Computed values

crystal, space group, case, theory, atomic volume [Å³/atom], experimental value
Sr2AlTaO6, P4/mmm, started as P4/mmm (form 1), hybrid DFT (HSE06), 12, -
PuTe, Pm-3m, -, r²SCAN+rVV10, 28, PuTe (Fm-3m): volume 29.09 Å³/atom (diffraction)
Fe₅IrSi₂, P4̄m2, -, DFT (PBEsol), 11, -
AgZr₄, I4/mmm, -, SG4, 21, -
HfPd₃, Pm3̄m, -, DFT (PBEsol), 15, HfPd3 (P63/mmc): volume 15.57 Å³/atom (diffraction)
S₆Se₂TiZr₃, R3̄m, -, hybrid DFT (HSE06), 23, -
CaRuGe3, I4mm, -, DFT (r2SCAN), 19, -
La6FeGe2S14, P3, -, DFT (r2SCAN), 24, -
CuHfRh, Cmcm, -, DFT (r2SCAN), 16, -
Mn₂Se₄Ti, Cm, -, DFT (r2SCAN), 21, -
MoNb2S6, R-3, -, rVV10, 19, -
SnPb5S3Te2Se, Cm, -, PET-OMat-S (machine-learned potential), 30, -
GaMg₆Si, Amm2, -, DFT (r2SCAN), 20, -
Ag2CdGeSe4, Pc, -, hybrid DFT (HSE06), 27, -
CdS₂SeZn₂, R3m, -, DFT (r2SCAN), 22, -
Cu₃In₈Ir, Pm3̄m, at 1.5 GPa, SevenNet-0 (machine-learned potential), 21, -
CuNi₃Rh, P2₁/m, -, DFT (r2SCAN), 11, -
1T-HfTe₂, P3̄m1, no spin, r²SCAN+rVV10, 31, -
NbSi₄Ti, F222, -1.2% uniaxial strain along [010], DFT (r2SCAN), 14, -
Ge₇Hf₆Se₇, I4/mmm, -, r²SCAN+rVV10, 19, -
BaO₃Pt, P6₃cm, -, hybrid DFT (HSE06), 16, -
AsBi₂Se₂, C2/m, -, PBEsol0, 27, -
Cl₄CsGeRb, I4mm, -, TPSSh, 33, -
Hf2NbC3, P63/mmc, -, DFT (r2SCAN), 12, -